Computed values

At the DFT-r2SCAN level, Cu2AlTeSe2 [Cmc21] shows an energy above hull (E_hull) of 83 meV per atom, a cohesive energy of 3.57 eV/atom, a DOS at the Fermi level of 0.52 per eV per atom, a bare Sommerfeld coefficient of 7.44 mJ/(mol K²), a mass density of 5.30 g/cm3 and a ΔEf with SOC of -0.446 eV/atom. At the DFT-r2SCAN level, ScMg3Co8 [P3m1] shows an energy above hull (E_hull) of 11 meV per atom, a cohesive energy of 3.98 eV/atom, a DOS at the Fermi level of 0.73 per eV per atom, a bare Sommerfeld coefficient of 20.6 mJ/(mol K²) and a mass density of 6.11 g/cm3. At the r2SCAN+rVV10 level, KCoUTe3 [Cmcm] shows an energy above hull (E_hull) of 38 meV per atom, a cohesive energy of 4.10 eV/atom, a DOS at the Fermi level of 0.38 per eV per atom, a bare Sommerfeld coefficient of 5.34 mJ/(mol K²), a mass density of 6.31 g/cm3 and a ΔEf with SOC of -0.855 eV/atom. At the DFT-r2SCAN level, ScZr2Al [P4/mmm] shows a lowest zone-centre optic mode frequency (negative when imaginary) of 113.7 cm⁻¹, an average linear thermal expansion coefficient at 300 K of 8.193 ppm/K, a Grüneisen γ(300 K) of 1.145, a heat capacity at constant pressure (300 K) of 97.60 J/(mol K) and a 298.15 K entropy of 133.84 J/(mol K). According to PBEsol+DMFT at 600 K with a fixed double counting, paramagnetic, AuBe5-type ZrNi5 [F-43m] has a DMFT spectral gap in the paramagnetic state of 0.0 eV, a DMFT mass enhancement 1/Z of 1.74, a DMFT Sommerfeld coefficient per mole of formula units of 32.1 mJ/(mol K²), a highest DMFT-calculated instantaneous local moment along the quantization axis of 1.03 μB and a maximum single-axis long-lived local moment of the paramagnetic phase from DMFT of 0.36 μB. Experimentally, ZrNi5 (F-43m) has a band gap of 0 eV (AuBe5 type, a metal, no gap) and a Sommerfeld coefficient of 34.5 mJ/(mol K²) (AuBe5 type). At the DFT-r2SCAN level, Mg2Co3As [R-3m] shows an energy above hull (E_hull) of 205 meV per atom, a cohesive energy of 3.54 eV/atom, a DOS at the Fermi level of 0.44 per eV per atom, a bare Sommerfeld coefficient of 6.18 mJ/(mol K²) and a mass density of 6.11 g/cm3. According to DFT-r2SCAN, Sc7Rh2S2 [Imm2] has an energy above hull (E_hull) of 20 meV per atom, a cohesive energy of 5.25 eV/atom, a DOS at the Fermi level of 0.63 per eV per atom, a bare Sommerfeld coefficient of 16.4 mJ/(mol K²) and a mass density of 4.58 g/cm3. According to DFT-r2SCAN, MnRu3Ir12 [P4/mmm] has an energy above hull (E_hull) of 4 meV per atom, a cohesive energy of 6.82 eV/atom, a DOS at the Fermi level of 0.86 per eV per atom, a bare Sommerfeld coefficient of 32.5 mJ/(mol K²), a mass density of 19.73 g/cm3 and a ΔEf with SOC of -0.097 eV/atom. According to ab initio molecular dynamics (r2SCAN, at a learned potential's melting point), Ti2Sn3 [Cmce] has a melting enthalpy ΔHm from first-principles molecular dynamics of 132.0 kJ/mol, a (V_liquid − V_solid)/V_solid at Tm of 8.6 %, a volume of the solid at the calculated melting point from ab initio molecular dynamics of 22.25 Å3/atom, an AIMD liquid density at the calculated melting point of 6.21 g/cm3, a liquid-phase diffusion constant ⟨D⟩ averaged over all atoms at the computed melting point, from DFT-MD of 1.4 10⁻⁵ cm²/s and an AIMD density of states at the Fermi level of the liquid at the calculated melting point of 0.92 per eV and atom. According to DFT-r2SCAN, CaMgAgZn2 [Imm2] has an energy above hull (E_hull) of 70 meV per atom, a cohesive energy of 2.13 eV/atom, a DOS at the Fermi level of 0.50 per eV per atom, a bare Sommerfeld coefficient of 5.85 mJ/(mol K²) and a mass density of 4.84 g/cm3. At the DFT-r2SCAN level, FeCoNiAl [F-43m] shows an energy above hull (E_hull) of 69 meV per atom, a cohesive energy of 4.79 eV/atom, a DOS at the Fermi level of 0.46 per eV per atom, a bare Sommerfeld coefficient of 4.36 mJ/(mol K²) and a mass density of 7.12 g/cm3. At the DFT-r2SCAN level, Y3CuGeS7 [P63] shows a S_vib(50 K) of 31 J/(mol K), a S_vib(100 K) of 107 J/(mol K), a S_vib(200 K) of 248 J/(mol K), a S_vib(298 K) of 352 J/(mol K), a S_vib(600 K) of 550 J/(mol K) and a S_vib(1000 K) of 700 J/(mol K). According to r2SCAN+rVV10, tellurite (tellurium dioxide) (TeO2) has a heat capacity at constant volume (50 K) of 13.2 J/(mol K), a heat capacity at constant volume (100 K) of 26.4 J/(mol K), a heat capacity at constant volume (200 K) of 45.9 J/(mol K), a heat capacity at constant volume (298 K) of 57.3 J/(mol K), a heat capacity at constant volume (600 K) of 69.3 J/(mol K) and a heat capacity at constant volume (1000 K) of 72.6 J/(mol K). In the lab, TeO2 (P41212) shows a heat capacity of 66.5 J/(mol K) (298 K). At the DFT-r2SCAN level, YMgRhPd [F-43m] shows an energy above hull (E_hull) of 51 meV per atom, a cohesive energy of 4.59 eV/atom, a DOS at the Fermi level of 0.50 per eV per atom, a bare Sommerfeld coefficient of 4.68 mJ/(mol K²) and a mass density of 7.39 g/cm3. According to PBEsol+DMFT, CoAu5In2Bi2 [P3m1] has an electronic specific-heat coefficient γ of 13.58 mJ/(mol K²). At the DFT-r2SCAN level, MgHg2 [I4/mmm] shows an energy above hull (E_hull) of 19 meV per atom, a cohesive energy of 1.01 eV/atom, a DOS at the Fermi level of 0.25 per eV per atom, a bare Sommerfeld coefficient of 1.80 mJ/(mol K²), a mass density of 10.84 g/cm3 and a ΔEf with SOC of -0.184 eV/atom. In the lab, it shows a formation enthalpy of -60.5 kJ/mol (298 K, Knudsen effusion mass spectrometry). At the DFT-r2SCAN level, Hf2NbC2 [C2/c] shows an energy above hull (E_hull) of 79 meV per atom, a cohesive energy of 7.68 eV/atom, a DOS at the Fermi level of 0.36 per eV per atom, a bare Sommerfeld coefficient of 4.20 mJ/(mol K²), a mass density of 10.94 g/cm3 and a ΔEf with SOC of -0.803 eV/atom. According to DFT-r2SCAN, IrPt2Cu [Cmmm] has an energy above hull (E_hull) of 40 meV per atom, a cohesive energy of 5.67 eV/atom, a DOS at the Fermi level of 0.68 per eV per atom, a bare Sommerfeld coefficient of 6.40 mJ/(mol K²), a mass density of 18.93 g/cm3 and a ΔEf with SOC of -0.075 eV/atom. At the r2SCAN+U, harmonic level, V2W2O11 [P-1] shows an upper limit over lower limit of the lowest-frequency gap in the r2SCAN+U phonon spectrum (set to 1 without a gap) of 1.01, a vibrational zero-point energy at the r2SCAN+U level of 75.6 meV per atom and a phonon entropy at 298 K calculated with r²SCAN+U of 282 J/(mol K). According to PBEsol+DMFT, Pd6NiAg [P4/mmm] (uniaxially strained by +1% along [001]) has an electronic specific-heat coefficient γ of 25.848 mJ/(mol K²). According to PBEsol+DMFT, LuCoGa5 [P4/mmm] has an electronic specific-heat coefficient γ of 4.823 mJ/(mol K²). Experimentally, it has a Sommerfeld coefficient of 5.999 mJ/(mol K²) (roughly, on a single crystal). At the DFT-r2SCAN level, Mg3Au [P-3c1] shows an energy above hull (E_hull) of 0.0 meV per atom, a cohesive energy of 2.57 eV/atom, a DOS at the Fermi level of 0.28 per eV per atom, a bare Sommerfeld coefficient of 2.64 mJ/(mol K²), a mass density of 5.63 g/cm3 and a ΔEf with SOC of -0.455 eV/atom. At the PBEsol+DMFT level, a two-dimensional (2D) nanosheet of V2CS2 [P-3m1] (3 monolayers) shows an electronic specific-heat coefficient γ of 4.265 mJ/(mol K²). At the DFT-r2SCAN level, Cu5Au6Ga [Immm] shows an energy above hull (E_hull) of 16 meV per atom, a cohesive energy of 3.64 eV/atom, a DOS at the Fermi level of 0.30 per eV per atom, a bare Sommerfeld coefficient of 8.5 mJ/(mol K²), a mass density of 14.67 g/cm3 and a ΔEf with SOC of -0.077 eV/atom. According to DFT-r2SCAN, V7W2Mo2 [C2/m] has an energy above hull (E_hull) of 6 meV per atom, a cohesive energy of 5.53 eV/atom, a DOS at the Fermi level of 0.97 per eV per atom, a bare Sommerfeld coefficient of 25.2 mJ/(mol K²), a mass density of 9.77 g/cm3 and a ΔEf with SOC of -0.078 eV/atom. According to DFT-r2SCAN, Y2IrSi3 [Fmmm] has an energy above hull (E_hull) of 0.0 meV per atom, a cohesive energy of 5.90 eV/atom, a DOS at the Fermi level of 0.26 per eV per atom, a bare Sommerfeld coefficient of 3.72 mJ/(mol K²), a mass density of 6.49 g/cm3 and a ΔEf with SOC of -0.998 eV/atom. According to DFT-r2SCAN, BaFe2As2 [I4/mmm] has a heat capacity at constant volume (50 K) of 43.5 J/(mol K), a heat capacity at constant volume (100 K) of 83.5 J/(mol K), a heat capacity at constant volume (200 K) of 111.0 J/(mol K), a heat capacity at constant volume (298 K) of 118.0 J/(mol K), a heat capacity at constant volume (600 K) of 123.0 J/(mol K) and a heat capacity at constant volume (1000 K) of 124.0 J/(mol K). According to DFT-r2SCAN, CaZn3 [Cmcm] has an energy above hull (E_hull) of 28 meV per atom, a cohesive energy of 1.89 eV/atom, a DOS at the Fermi level of 0.47 per eV per atom, a bare Sommerfeld coefficient of 4.44 mJ/(mol K²) and a mass density of 5.24 g/cm3. According to DFT-r2SCAN, Mg2Ir5ZnSi2 [P4/mbm] has an energy above hull (E_hull) of 39 meV per atom, a cohesive energy of 5.53 eV/atom, a DOS at the Fermi level of 0.27 per eV per atom, a bare Sommerfeld coefficient of 6.3 mJ/(mol K²), a mass density of 12.81 g/cm3 and a ΔEf with SOC of -0.519 eV/atom. According to harmonic phonons (r2SCAN+U, with PBEsol+U's Born charges), Ba2MnO3 [C2/c] has an upper limit over lower limit of the lowest-frequency gap in the r2SCAN+U phonon spectrum (set to 1 without a gap) of 1.12, a vibrational zero-point energy at the r2SCAN+U level of 41.1 meV per atom, a phonon entropy at 298 K calculated with r²SCAN+U of 179.4 J/(mol K) and a CV at 298 K (harmonic, r²SCAN+U) of 133.2 J/(mol K). At the r2SCAN+rVV10 level, Au3NbTe4 [P-43m] shows a S_vib(50 K) of 78.4 J/(mol K), a S_vib(100 K) of 167.2 J/(mol K), a S_vib(200 K) of 288.0 J/(mol K), a S_vib(298 K) of 364.0 J/(mol K), a S_vib(600 K) of 500.8 J/(mol K) and a S_vib(1000 K) of 602.4 J/(mol K). According to DFT-r2SCAN, MgZrPt2Sb2 [I-42d] has a heat capacity at constant volume (50 K) of 47.4 J/(mol K), a heat capacity at constant volume (100 K) of 100.8 J/(mol K), a heat capacity at constant volume (200 K) of 133.8 J/(mol K), a heat capacity at constant volume (298 K) of 142.2 J/(mol K), a heat capacity at constant volume (600 K) of 147.6 J/(mol K) and a heat capacity at constant volume (1000 K) of 148.8 J/(mol K).